DFT results

Compound & Space group & Case & Functional & Result & experiment \\
\hline
wurtzite InP & - & - & PET-OMAD-S (machine-learned potential) & lowest zone-centre optic mode frequency (negative when imaginary) 53.44 cm-1; average linear thermal expansion coefficient at 300 K 4.781 ppm/°C; CTE perpendicular to c at 300 K 3.708 ppm/°C; linear thermal expansion coefficient parallel to the c axis at 300 K 6.926 ppm/°C; Grüneisen constant γ at 300 K 0.611; constant-pressure heat capacity (Cp) at 300 K 45.40 J/(mol K) & InP (F-43m): linear thermal expansion coefficient 4.75 10⁻⁶/K (288 to 923 K), Grüneisen parameter 0.6 (high-temperature value, thermal expansion), heat capacity 45.4 J/(mol K) (298.15 K, evaluated compilation); InP (zincblende, F-43m): linear thermal expansion coefficient 4.5 10⁻⁶/K (298 K) \\
LiZnP & F-43m & - & r2SCAN, harmonic & ω_upper/ω_lower of the lowest phonon gap (r2SCAN, 1 if none) 1.37; zero-point energy (ZPE) calculated with r2SCAN 47.7 meV atom⁻¹; S_vib(298 K, r2SCAN) 73.2 J/(mol K) & - \\
cubic ordered Hf₀.₂₅Zr₀.₇₅N & Pm3̄m, cubic & - & PET-OMAD-S (machine-learned potential) & average linear thermal expansion coefficient at 300 K 6.529 ppm/°C; Grüneisen constant γ at 300 K 1.751; constant-pressure heat capacity (Cp) at 300 K 39.52 J/(mol K); absolute entropy at 298.15 K 39.78 J/(mol K) & - \\
trigonal SnGaCaH & P3m1, trigonal & - & PET-OMAD-S (machine-learned potential) & lowest zone-centre optic mode frequency (negative when imaginary) 133.9 cm-1; average linear thermal expansion coefficient at 300 K 16.70 ppm/°C; CTE perpendicular to c at 300 K 17.52 ppm/°C; linear thermal expansion coefficient parallel to the c axis at 300 K 15.04 ppm/°C; Grüneisen constant γ at 300 K 1.214; constant-pressure heat capacity (Cp) at 300 K 83.08 J/(mol K) & - \\
monoclinic SnTi₃Ba₄O₁₂ & Cm, monoclinic & - & r2SCAN+rVV10, harmonic & ω_upper/ω_lower of the lowest phonon gap (r2SCAN, 1 if none) 1.21; zero-point energy (ZPE) calculated with r2SCAN 58.1 meV atom⁻¹; S_vib(298 K, r2SCAN) 432 J/(mol K) & - \\
Mg2Pd5ZnB2 & P4/mbm & - & PBEsol, quasi-harmonic to first order, at constant pressure, with the electrons' part, if any & constant-pressure heat capacity at 300 K calculated with PBEsol 231 J/(mol K) & - \\
Ti2Fe & I4/mcm & - & PET-OMAD-S (machine-learned potential) & lowest zone-centre optic mode frequency (negative when imaginary) 130.5 cm-1; average linear thermal expansion coefficient at 300 K 9.558 ppm/°C; Grüneisen constant γ at 300 K 1.469; constant-pressure heat capacity (Cp) at 300 K 70.95 J/(mol K); absolute entropy at 298.15 K 93.27 J/(mol K) & - \\
rhombohedral NdLiSe₂ & R3̄m, rhombohedral & element: Li & PBEsol, harmonic, at constant volume & isochoric heat capacity at T = 298 K from harmonic lattice dynamics (DFT-PBEsol) 96.0 J/(mol K) & - \\